NaAg2AsO4 (I-42m, no. 121) was studied in DFT (PBEsol) (remark: doubtful), where its hole mass (harmonic mean over directions) equals 2.894 m_e.
Within GAM, KIrSe2 (P-3m1, no. 164) is found to have a hole mass (harmonic mean over directions) of 1.074 m_e, a shear modulus (Hill average) of 30.55 GPa, a Young's modulus (Hill average) of 76.55 GPa, an elastic constant C11 of 115.2 GPa and an elastic constant C12 of 34.66 GPa.
Ga2CuAgO4 (P-6m2, no. 187) was studied in DFT (LDA) (remark: doubtful), where its hole mass (harmonic mean over directions) equals 5.411 m_e.
Within EV93, CsPbBr3 (Cmcm, no. 63) is found to have a hole mass (harmonic mean over directions) of 0.705 m_e. Measurements on CsPbBr3 (Pnma) find a hole mass of 0.24 m_e (single crystal, angle-resolved photoelectron spectroscopy).